First-principles data

When GeSiF$_{8}$ (space group P$\bar{4}$3m) is calculated with r2SCAN+D4, the atomic volume is 15.1 Å^3/atom.
When La2NiTcO6 (space group P21/c) is calculated with r2SCAN+U, the atomic volume is 12.5 Å^3/atom.
We ran PBEsol on CdS (space group P63mc) and found that its atomic volume is 24.8 Å^3/atom. Experimentally, CdS (F-43m) has a volume of 24.81 Å³/atom (diffraction).
We ran SevenNet-l3i5 (machine-learned potential) on rock-salt calcium sulphide (under 4 GPa) and found that its atomic volume is 22.0 Å^3/atom. As measured, CaS (Fm-3m) at ambient pressure has a volume of 23.03 Å³/atom (diffraction).
We ran r2SCAN on CuSi$_{2}$P$_{3}$ (space group Imm2) and found that its atomic volume is 17.8 Å^3/atom.
We ran GFN1-xTB (tight binding) on SnGe (space group F-43m) and found that its atomic volume is 28.3 Å^3/atom.
We ran rSCAN on α-tin (space group Fd$\bar{3}$m) and found that its atomic volume is 35.3 Å^3/atom. Experimentally, it has a volume of 34.19 Å³/atom (diffraction).
When Eu$_{2}$O$_{2}$Te (space group I4/mmm) is calculated with r2SCAN, the atomic volume is 21.2 Å^3/atom. As measured, it has a volume of 19.88 Å³/atom (diffraction).
We ran r2SCAN on Sr2As2O2Se3 (space group C2/c) and found that its atomic volume is 23.7 Å^3/atom.
We ran r2SCAN+U on manganese orthoborate (Mn$_{3}$(BO$_{3}$)$_{2}$) (space group R$\bar{3}$) and found that its atomic volume is 10.3 Å^3/atom. Measurements on Mn3(BO3)2 (Pnnm) find a volume of 10.35 Å³/atom (diffraction).
We ran r2SCAN on Li$_{2}$SrCu$_{2}$As$_{2}$ (lithium strontium copper arsenide) (space group R$\bar{3}$m) and found that its atomic volume is 17.8 Å^3/atom.
We ran PBEsol on layered α-lithium metaaluminate (under 4.5 GPa) and found that its atomic volume is 7.8 Å^3/atom. Measurements on LiAlO2 (P41212) at ambient pressure find a volume of 10.43 Å³/atom (345 K, diffraction).
We ran r2SCAN on LiInF$_{4}$ (lithium indium fluoride) (space group Pbcn) and found that its atomic volume is 11.5 Å^3/atom. As measured, it has a volume of 11.54 Å³/atom (diffraction).
When Na$_{4}$CrSeBr$_{3}$ (space group P4/nmm) is calculated with r2SCAN, the atomic volume is 24.4 Å^3/atom.
We ran r2SCAN on Cu$_{3}$Se$_{2}$S (space group Amm2) and found that its atomic volume is 18.5 Å^3/atom.
We ran r2SCAN on Ba$_{2}$Pt intermetallic (space group Pa$\bar{3}$) and found that its atomic volume is 39.8 Å^3/atom.
When Sc$_{2}$PdPt intermetallic (space group P4/mmm) is calculated with r2SCAN, the atomic volume is 17.8 Å^3/atom.
When Cs$_{2}$PtH$_{4}$ (cesium platinum hydride) (space group P4$_{2}$/mnm) is calculated with r2SCAN, the atomic volume is 24.1 Å^3/atom.
When LaAgGa2 (space group Cmcm) (no spin) is calculated with r2SCAN+rVV10, the atomic volume is 22.0 Å^3/atom.
When geikielite (MgTiO3) (space group R-3) (at 2.5 GPa) is calculated with PBE, the atomic volume is 10.4 Å^3/atom. Measurements on MgTiO3 (R-3) at ambient pressure find a volume of 10.25 Å³/atom (diffraction).
When calcium metaplumbate (CaPbO$_{3}$) (space group C2/m) is calculated with r2SCAN, the atomic volume is 15.7 Å^3/atom.
We ran PBEsol on K$_{2}$CuBr$_{4}$ (potassium copper bromide) (space group P4/mmm) (remark: doubtful) and found that its atomic volume is 32.7 Å^3/atom.
We ran r2SCAN on lithium fluoride (LiF) (space group Fm$\bar{3}$m) (+1.5% [001] uniaxial strain) and found that its atomic volume is 8.0 Å^3/atom. Experimentally, unstrained LiF (Fm-3m) has a volume of 8.17 Å³/atom (diffraction).
We ran PBE on PdHgCd$_{2}$ intermetallic (space group I4/mmm) and found that its atomic volume is 19.6 Å^3/atom.
When InAl$_{3}$N$_{4}$ (indium aluminum nitride) (space group P3m1) is calculated with r2SCAN, the atomic volume is 11.6 Å^3/atom.
We ran r2SCAN on LiSrSnGe (space group Cmcm) and found that its atomic volume is 24.2 Å^3/atom.
When alpha-germanium monotelluride (under 4 GPa) is calculated with AM05, the atomic volume is 24.4 Å^3/atom. In the lab, GeTe (Fm-3m) at ambient pressure shows a volume of 27.27 Å³/atom (diffraction).
When EuRhPt intermetallic (space group Imma) is calculated with r2SCAN, the atomic volume is 18.7 Å^3/atom.
When LaMg$_{2}$NiIn$_{2}$ intermetallic (space group Cmcm) is calculated with r2SCAN, the atomic volume is 23.0 Å^3/atom.
We ran r2SCAN+rVV10 on Cs3Zn4Sb5O18 (space group P-1) and found that its atomic volume is 15.6 Å^3/atom.
When RbAlSi$_{2}$O$_{6}$ (space group C222$_{1}$) is calculated with LDA, the atomic volume is 14.9 Å^3/atom.
When Tl$_{2}$Sn$_{2}$Se$_{3}$ (thallium tin selenide) (space group C2/c) is calculated with r2SCAN+rVV10, the atomic volume is 29.6 Å^3/atom.